Computed values

Crystal  Space group  Case  Functional  Remark  Result  lab value
body-centered cubic metallic lithium  -  under biaxial strain of -2.25% in the (111) plane, other dimensions fixed  PBE  -  DOS within ~0.2 eV of E_F 0.476 states/eV per atom; average electron speed at the Fermi level 8.335 10⁵ m/s; direction-averaged Drude plasma frequency 6.824 eV; ħω_p,ab 6.855 eV; Drude plasma energy ħω_p along the c axis 6.761 eV; product of resistivity and electron mean free path, averaged over directions 9.132 10⁻¹⁶ Ω m²  unstrained Li (Im-3m): plasma energy = 6.4 eV (by fitting optical data)
ordered InSb0.75As0.25  P-43m  -  PET-OMAD-S (machine-learned potential)  -  v_L (polycrystal) 3.536 km/s; polycrystalline transverse sound velocity 1.909 km/s; θ_D from the mean sound velocity 198.0 K  -
CsMgH3  R-3m  -  r2SCAN  -  mean atomic volume 16.6 A^3/atom  -
ordered Cd0.5Hg0.5S  P3m1  -  PBEsol  -  calculated minimum direct energy gap 0.164 eV  -
HgMnF6  R-3  -  derived from harmonic phonons (r2SCAN+U, with PBE+U's Born charges)  -  volumetric specific heat at 298 K from r2SCAN+U harmonic phonons 2.57 MJ/(m³·K)  -
CoBeP  Pnma  -  r2SCAN  -  net magnetization 0.08 μ_B/atom  -
TiTa4MoSn2  P-4m2  -  r2SCAN+rVV10  -  crystal density 12.83 g cm⁻³; energy of cohesion 6.55 eV atom⁻¹; N(E_F) 1.08 per eV per atom  -
ScYO3  R3c  on the lattice of ScBiO3  PBEsol  -  minimum optical phonon frequency ω_min at the Γ point (imaginary modes negative) 150.5 1/cm  -
KErBr4  P2/c  -  r2SCAN  4f moments left out  net magnetization 0.00 μ_B/atom  -
WNbC2  P-6m2  -  PBEsol  -  DOS within ~0.2 eV of E_F 0.508 states/eV per atom; average electron speed at the Fermi level 3.720 10⁵ m/s; direction-averaged Drude plasma frequency 4.529 eV; ħω_p,ab 5.166 eV; Drude plasma energy ħω_p along the c axis 2.856 eV; product of resistivity and electron mean free path, averaged over directions 10.53 10⁻¹⁶ Ω m²  -
NaNbMoO6  R3  -  r2SCAN  -  calculated Kane parameter E_p for the transition across the lowest direct bandgap 0.02 eV  -
CaMnGe  P4/nmm  -  a test of r2SCAN's magnetic order (no splitting calculated)  -  HSE06 mean altermagnetic band splitting 0.000 eV  -
HfZrV2N4  P4/mmm  -  PBEsol  without LO-TO splitting  maximum zone-center phonon frequency (no LO-TO splitting) 655 1/cm  -
ZrCoBi  F-43m  under uniaxial strain of -1.5% in the [001] direction, other dimensions fixed  PBEsol  -  ε_s 28.6  -
distrontium cuprate (Sr2CuO3)  Immm  -  PBEsol  -  E_form -2.19 eV atom⁻¹  -
AgRuO3  Fd-3m  -  r2SCAN  -  crystal density 6.63 g cm⁻³; energy of cohesion 4.30 eV atom⁻¹; N(E_F) 0.13 per eV per atom  -
ordered Ga0.8Al0.2N  I-4  -  r2SCANh  -  mean atomic volume 11.1 A^3/atom  -
lead dibromide (PbBr2)  Fm-3m  -  r2SCAN  -  crystal density 6.09 g cm⁻³; energy of cohesion 2.86 eV atom⁻¹  PbBr2 (Pnma): density = 6.7 g/cm³, cohesive energy = 2.42 eV per atom (heats of formation)
antiperovskite lithium oxybromide  -  -  r2SCAN  -  electronic dielectric permittivity ε_el (r2SCAN meta-GGA) 3.35  -
La2ScGe2  P4/mbm  -  r2SCAN  -  highest magnetic moment on any atom 0.20 μ_B; saturation magnetization 0.05 T; Fermi-level spin polarization magnitude 13 %; energy change from FM to the most stable non-FM ordering 8 meV per magnetic atom  -
KAuF6  R-3m  -  PBEsol  -  minimum optical phonon frequency ω_min at the Γ point (imaginary modes negative) -47.71 1/cm  -
CoO  Pm-3n  -  r2SCAN+U  -  E_form -1.13 eV atom⁻¹  CoO (cubic, Fm-3m): formation enthalpy = -1.238 eV/atom (298 K)
ordered Ba0.2Sr0.8O  I4/m  -  DD-RSH-CAM with spin-orbit coupling  -  calculated E_gap 5.60 eV  -
TlCu2S2  I4/mmm  -  PBE  -  crystal density 6.63 g cm⁻³; decomposition energy (negative if stable) -11 meV/atom; energy of cohesion 3.29 eV atom⁻¹; N(E_F) 0.56 per eV per atom  -